First-principles data

K2LiInAs2 [Cmce]
functional: r²SCAN
r2SCAN band gap before spin-orbit correction: 1.21 eV

orthorhombic Zr₂Co₃Cu₄ [Fmmm, No. 69]
functional: r²SCAN
mean atoms-in-molecules (AIM) charge on Zr: 1.59 e
mean atoms-in-molecules (AIM) charge on Co: -0.44 e
mean atoms-in-molecules (AIM) charge on Cu: -0.47 e

triclinic Y[B(OH)₄](SO₄)·2H₂O [P1̄, No. 2]
functional: r2SCAN+rVV10
principal EFG component Vzz at the Y site: -6.69 ×10²¹ V/m²
asymmetry parameter of the electric field gradient at Y: 0.26
principal EFG component Vzz at the B site: 0.21 ×10²¹ V/m²
asymmetry parameter of the electric field gradient at B: 0.11
B quadrupolar coupling magnitude: 0.204 MHz
highest NQR transition frequency for B: 0.102 MHz

monoclinic NaLaNiWO₆ [P2₁/m, No. 11]
functional: r2SCAN+U shifted to the HSE06 gap
refractive index at 589 nm nearly normal to the ab plane: 2.16
refractive index nb at 589 nm: 2.21
n (λ = 589 nm, E at 8° to a): 2.23

monoclinic BaZr₂F₁₀ [C2/c, No. 15]
functional: r²SCAN
vibrational free energy F_vib at T = 50 K: 49 meV/atom
vibrational free energy F_vib at T = 100 K: 46 meV/atom
vibrational free energy F_vib at T = 200 K: 31 meV/atom
vibrational free energy F_vib at T = 298 K: 7 meV/atom
vibrational free energy F_vib at T = 600 K: -104 meV/atom
vibrational free energy F_vib at T = 1000 K: -310 meV/atom

tetragonal Sr₂CaMg [P4mm, No. 99]
functional: r²SCAN
volume per atom: 43.6 Å³/atom

cubic PrMg₂(110) on cubic CdSe(110)
functional: r2SCAN+rVV10 with HSE06 band edges
remark: this method failed a lab check: a barrier's change between two metals on one substrate; 4f levels left out
barrier height ΦBn: -0.33 eV
barrier height ΦBp: 1.72 eV

orthorhombic Ba₄AgAuO₆ [Cmcm, No. 63], Pm dopant on an Ag site
functional: HSE06
remark: further charges may be stable; 4f levels left out
(2+/0) transition level above the valence band: 1.87 eV
(2+/0) transition level below the conduction band: 1.20 eV

tetragonal HgCr₂O₄ [I4₁/amd, No. 141]
functional: PBEsol
volume per atom: 11.5 Å³/atom
lab value: HgCr2O4 (Fd-3m): volume 11.53 Å³/atom (293 K, diffraction)

triclinic PtSi₃As₂ [P1, No. 1], temperature: 300 K
functional: r²SCAN
cubic anharmonic force as a percentage of the harmonic force at classical thermal displacements: 14
percentage contribution of four-phonon processes to the scattering of heat-carrying phonons: 3
coherence contribution to lattice thermal conductivity in percent: 0.00

triclinic GeN [P1̄, No. 2]
functional: r²SCAN
crystal density: 5.23 g/cc
ΔE vs. competing phases: 78 meV/atom
E_coh: 4.40 eV per atom

monoclinic C₂F₆S [P2₁/m, No. 11]
functional: r2SCAN+D3(BJ)
shortest F nearest-neighbour distance: 1.349 Å
largest F–ligand distance in the first coordination shell: 1.571 Å

monoclinic ordered W₀.₇₅Mo₀.₂₅SeTe [Cm, No. 8], uniaxial strain ∥ [100]: +2%, transverse dimensions constant
functional: rev-vdW-DF2
remark: doubtful
CBM effective mass: 0.55 m_0

hexagonal HgS [P6₃/m, No. 176]
functional: r2SCAN+rVV10
mean atoms-in-molecules (AIM) charge on Hg: 0.58 e
mean atoms-in-molecules (AIM) charge on S: -0.58 e

cubic Sr₂TiSnO₆ [Fm3̄m, No. 225]
functional: HSE06
volume per atom: 12.6 Å³/atom

monoclinic C₁₂H₉Cl₅FeN₃P₃ [P2₁/m, No. 11]
functional: r2SCAN+rVV10
volume per atom: 14.0 Å³/atom